Simulation summary

Formula & Symmetry & Case & Method & Remark & Result & experiment \\
\hline
ordered Cd$_{0.2}$Zn$_{0.8}$S$_{0.6}$Te$_{0.4}$ & R3m & biaxially strained by +0.75% in the (11-20) plane & Stillinger-Weber (force field) & - & E$_{strained}$ − E$_{unstrained}$ 1.214 meV per atom; avg. in-plane stress (+ = tension) 1.057 GPa & - \\
CsSm2CuSe4 & Cmcm & - & r2SCAN+rVV10 & - & root-mean-square displacement of Cs along one axis at 298 K 0.116 angstrom; root-mean-square displacement of Sm along one axis at 298 K 0.094 angstrom; root-mean-square displacement of Cu along one axis at 298 K 0.124 angstrom; root-mean-square displacement of Se along one axis at 298 K 0.098 angstrom & - \\
LiPo4Te3 & P3121 & - & r2SCAN+rVV10 & - & magnetic moment 0.00 μB per atom & - \\
PuNiAsN & P4/nmm & - & r²SCAN & - & Pu–N nearest-neighbor distance 2.25 angstrom; Ni–As nearest-neighbor distance 2.32 angstrom & - \\
ZnMoO4 & C2/c & - & r2SCAN+rVV10 & - & energy above the convex hull 49 meV per atom; atomization energy per atom 5.16 eV/atom; crystal density 5.34 g/cm^3 & ZnMoO4 (P-1): density 4.34 g/cm³ \\
Li5MnH8 & Cmmm & - & r2SCAN shifted to the HSE06 gap & - & real part of the refractive index for E ∥ a at 589 nm 1.80; refractive index at 589 nm for light polarized along b 1.80; refractive index along the c axis at 589 nm 1.85 & - \\
ordered K$_{1.5}$Na$_{0.5}$MoO$_{4}$ & C2/c & - & the Bethe-Salpeter equation for an X-ray absorption spectrum (on r2SCAN's bands) & at one of O's 4 sites & O K-edge XANES first-peak cross section (BSE) 2.75 Mb & - \\
Sb$_{2}$AsS$_{2}$ & C2/m & - & HSE06 with spin–orbit coupling & - & Seebeck coefficient α (undoped, direction of maximum σ, T = 300 K) -584 μV K⁻¹; Seebeck coefficient α (undoped, direction of maximum σ, T = 600 K) -360 μV K⁻¹; Seebeck coefficient α (undoped, direction of maximum σ, T = 900 K) -288 μV K⁻¹; 300 K undoped thermopower along the axis of second-highest σ 766 μV K⁻¹; 600 K undoped thermopower along the axis of second-highest σ 464 μV K⁻¹; 900 K undoped thermopower along the axis of second-highest σ 326 μV K⁻¹ & - \\
Nb$_{3}$O$_{5}$ & Cc & - & HSE06 & - & max abs(m) in Nb atomic spheres 0.29 μ_B & - \\
EuRu4P12 & Im-3 & - & r²SCAN & - & Eu 5d contribution to N(E$_{F}$) in states per eV per Eu atom 0.040; Eu 4f contribution to N(E$_{F}$) in states per eV per Eu atom 1.24; Ru 4d contribution to N(E$_{F}$) in states per eV per Ru atom 0.25; P 3p contribution to N(E$_{F}$) in states per eV per P atom 0.088 & - \\
Ag$_{2}$CdGeS$_{2}$Se$_{2}$ & Fmm2 & - & SevenNet-0 (machine-learned potential) & without LO-TO splitting & highest optical phonon frequency at Γ 318 cm⁻¹ & - \\
C$_{16}$H$_{18}$O$_{3}$ & P2$_{1}$ & - & r2SCAN+rVV10 & - & mean net atomic charge of C from Bader analysis 0.14 e; mean net atomic charge of H from Bader analysis 0.07 e; mean net atomic charge of O from Bader analysis -1.17 e & - \\
ThVN3 & P1 & - & r²SCAN & - & occupation n_2p per N atom 3.9; centroid of the occupied N 2p PDOS (E$_{VBM}$ = 0) -2.67 eV & - \\
Rh$_{3}$Pd$_{2}$ & R-3m & - & r²SCAN & - & mean net atomic charge of Rh from Bader analysis 0.03 e; mean net atomic charge of Pd from Bader analysis -0.04 e & - \\
vacancy-ordered double perovskite Cs$_{2}$TeCl$_{6}$ & - & - & r2SCAN+rVV10 and r2SCAN & - & dimensionless Fröhlich coupling strength for electrons 2.98; electron-polaron binding energy E$_{b}$ 70 meV; electron polaron mass 1.1 mₑ; mean LO phonon frequency ω$_{LO}$ 22 meV & - \\
LaHfGe$_{3}$ & P6$_{3}$/mmc & - & r²SCAN & - & bare Drude plasma energy 3.21 eV; lowest principal unscreened plasma frequency 3.11 eV; ħω of the lowest plasmon 15.45 eV; α$_{s}$ (opaque sample) 46 %; T$_{vis}$ of a 10 nm film 21 %; hyperbolic window width 0.00 eV & - \\
MgZrRuPt & F-43m & - & r²SCAN & - & N(E$_{F}$) including spin-orbit coupling 0.13 per eV per atom; cohesive energy E$_{c}$ including the spin-orbit interaction 5.39 eV/atom & - \\
Ag$_{2}$Cu$_{3}$ & Fmmm & - & PBEsol & - & electronic density of states near the Fermi level (within about 0.4 eV) 0.277 states/eV per atom & - \\
monoclinic SiP2O7 & P21/c & - & r²SCAN & - & n-type DOS effective mass 0.53 mₑ; effective density of states for electrons at T = 300 K 9.7e+18 cm⁻³; energy separation between the two lowest conduction bands 0.96 eV; effective mass of a hole (m*$_{h}$) 8.3 mₑ; m*$_{DOS}$,h 11 mₑ; N$_{v}$ at 300 K 8.9e+20 cm⁻³ & - \\
Cr2GaC MAX phase & P63/mmc & Pb substituting for Ga, 1 in 8 & r²SCAN & doubtful: the cells may be in different spin or electronic states, so their differences needn't come from the stated change & substitution energy 0.14 eV & - \\
NaMg$_{2}$Cd$_{2}$P$_{3}$ & R-3m & - & HSE06 & - & calculated band gap 1.38 eV & - \\
SrCaB$_{5}$O$_{9}$Cl·H$_{2}$O & P1 & - & r²SCAN & - & mean net atomic charge of Sr from Bader analysis 1.71 e; mean net atomic charge of Ca from Bader analysis 1.67 e; mean net atomic charge of H from Bader analysis 0.62 e; mean net atomic charge of B from Bader analysis 2.43 e; mean net atomic charge of O from Bader analysis -1.60 e; mean net atomic charge of Cl from Bader analysis -0.80 e & - \\
cubic GaAs & - & gallium–silicon complex (Ga$_{\mathrm{As}}$–Si$_{\mathrm{As}}$) & HSE06 & another spin is within 0.1 eV & net spin moment at charge +1 2 μ_B & - \\
LaGdCo$_{6}$B$_{4}$ & P6/mmm & - & r²SCAN & doubtful & formation energy per atom -0.32 eV/atom & - \\
U$_{4}$Pd$_{3}$PtAu$_{16}$ & P-43m & - & PBEsol & - & crystal density 17.20 g/cm^3; average nearest-neighbor distance 2.845 angstrom; unit-cell edge length a 7.640 angstrom; average distance from Pd to its 16 nearest neighbors 3.202 angstrom; average distance from Pt to its 16 nearest neighbors 3.201 angstrom & - \\
CaSnTeO$_{6}$ & P312 & - & a hybrid's calculation of manganese's light (HSE06 ΔSCF on r2SCAN+U's structure, scaled to measurement) & - & Mn²⁺ photoluminescence (PL) energy 2.466 eV & - \\
ordered In$_{0.75}$Ga$_{0.25}$P$_{0.75}$Sb$_{0.25}$ & Pmm2 & - & MACE-MPA-0 (machine-learned potential) & - & G$_{H}$ 24.34 GPa; Young's modulus (Voigt–Reuss–Hill average) 63.90 GPa; ν (Hill average) 0.312; estimated Vickers hardness (empirical correlation) 3.676 GPa; polycrystalline longitudinal elastic wave velocity v$_{l}$ 4.309 km s⁻¹; v$_{t}$ (polycrystal) 2.251 km s⁻¹ & - \\
BaSrTiF$_{6}$ & Aea2 & - & r2SCAN+U & - & formation energy per atom -3.85 eV/atom & - \\
La8AuIn2 & C2/m & - & r²SCAN & - & optical absorption per unit volume of a small spherical particle in water between 400 and 700 nm 15 μm²/μm³; optical absorption per unit volume of a small spherical particle in water between 700 and 1350 nm 4.0 μm²/μm³ & - \\
Na2LiScCl6 & R3 & Sr substituting for Na (site 2 of 2), 1 in 6 & r²SCAN & - & substitution energy -0.57 eV & - \\
Ga$_{2}$(HPO$_{3}$)$_{3}$ & P6$_{3}$/m & - & r²SCAN & - & modulus of rigidity (G) 22.7 GPa; E-modulus 56.0 GPa; Poisson's ratio σ 0.23; crystal density 3.18 g/cm^3; inverse volume compressibility 29.9 GPa; elastic anisotropy (universal index) 2.3 & - \\
CrN & I4/m & - & r²SCAN & - & Cr 3d contribution to N(E$_{F}$) in states per eV per Cr atom 0.78; N 2p contribution to N(E$_{F}$) in states per eV per N atom 0.11 & - \\